{"formula": "ZnC4O2N4H4 (P21/c, 60 atoms per cell, 293 K, diffraction)", "source": "measured", "volume of the unit cell [Å³]": 619.3}
{"formula": "Cs5CeNi2N12O24 (Pn-3, Z = 2, diffraction)", "source": "measured", "volume of the unit cell [Å³]": 1270}
{"formula": "LiPPbO4 (Pna21, 56 atoms per cell, 296 K, diffraction)", "source": "measured", "volume of the unit cell [Å³]": 744.8}
{"formula": "SrH12C6S4O8F6 (C2/c, 148 atoms per cell, 143 K, diffraction)", "source": "measured", "volume of the unit cell [Å³]": 1793}
{"formula": "Mn2Mo3O8 (P63mc, Z = 2, single crystal, single-crystal X-ray diffraction)", "source": "measured", "volume of the unit cell [Å³]": 298.4}
{"formula": "AuIn2 (fluorite, Fm-3m, Z = 4, 298 K)", "source": "measured", "volume of the unit cell [Å³]": 277.2}
{"formula": "Cu3P (P-3m1, 8 atoms per cell, diffraction)", "source": "measured", "volume of the unit cell [Å³]": 104.2}
{"formula": "EuO (rock salt, Fm-3m, Z = 4, 300 K)", "source": "measured", "volume of the unit cell [Å³]": 136.1}
{"formula": "EuCuBi (hexagonal ZrBeSi-type, P63/mmc, Z = 2, single crystal, 180 K, single-crystal X-ray diffraction)", "source": "measured", "volume of the unit cell [Å³]": 156.8}
{"formula": "HfI3 (β-TiCl3 type, P63/mcm, 8 atoms per cell, X-ray diffraction)", "source": "measured", "volume of the unit cell [Å³]": 301.2}
{"formula": "SrSi2 (cubic, P4332, 12 atoms per cell, about 1.5 wt% Ca impurity, X-ray powder diffraction)", "source": "measured", "volume of the unit cell [Å³]": 276.5}
{"formula": "NH4F (wurtzite, P63mc, Z = 2, X-ray diffraction)", "source": "measured", "volume of the unit cell [Å³]": 122.2}
{"formula": "CdSnO3 (ilmenite, R-3, hexagonal axes, Z = 6, 298 K)", "source": "measured", "volume of the unit cell [Å³]": 385.2}
{"formula": "TiO2 (rutile, P42/mnm, Z = 2, powder, 300 K, experiment)", "source": "measured", "volume of the unit cell [Å³]": 62.37}
{"formula": "FeS (P4/nmm, Z = 2, 298 K, diffraction)", "source": "measured", "volume of the unit cell [Å³]": 68.14}
{"formula": "Eu2Ta2O7 (Cmcm, 44 atoms per cell, diffraction)", "source": "measured", "volume of the unit cell [Å³]": 610.9}
{"formula": "MgB2 (P6/mmm, 3 atoms per cell, X-ray diffraction)", "source": "measured", "volume of the unit cell [Å³]": 29.02}
{"formula": "ErNiAl (P-62m, Z = 3, 296 K, X-ray diffraction)", "source": "measured", "volume of the unit cell [Å³]": 159.9}
{"formula": "PbTe (Fm-3m, Z = 4)", "source": "measured", "volume of the unit cell [Å³]": 268.8}
{"formula": "YbB6 (cubic, CsCl type, Pm-3m, 7 atoms per cell)", "source": "measured", "volume of the unit cell [Å³]": 71.31}
{"formula": "HoInRh (P-62m, 9 atoms per cell, diffraction)", "source": "measured", "volume of the unit cell [Å³]": 186.5}
{"formula": "C4S2BrN2Cl (Pnma, Z = 4, 100 K, diffraction)", "source": "measured", "volume of the unit cell [Å³]": 743.6}
{"formula": "DyInPd2 (Fm-3m, Z = 4, diffraction)", "source": "measured", "volume of the unit cell [Å³]": 303.5}
{"formula": "Rb2Cd5As4 (Cmcm, 44 atoms per cell, 200 K, diffraction)", "source": "measured", "volume of the unit cell [Å³]": 1180}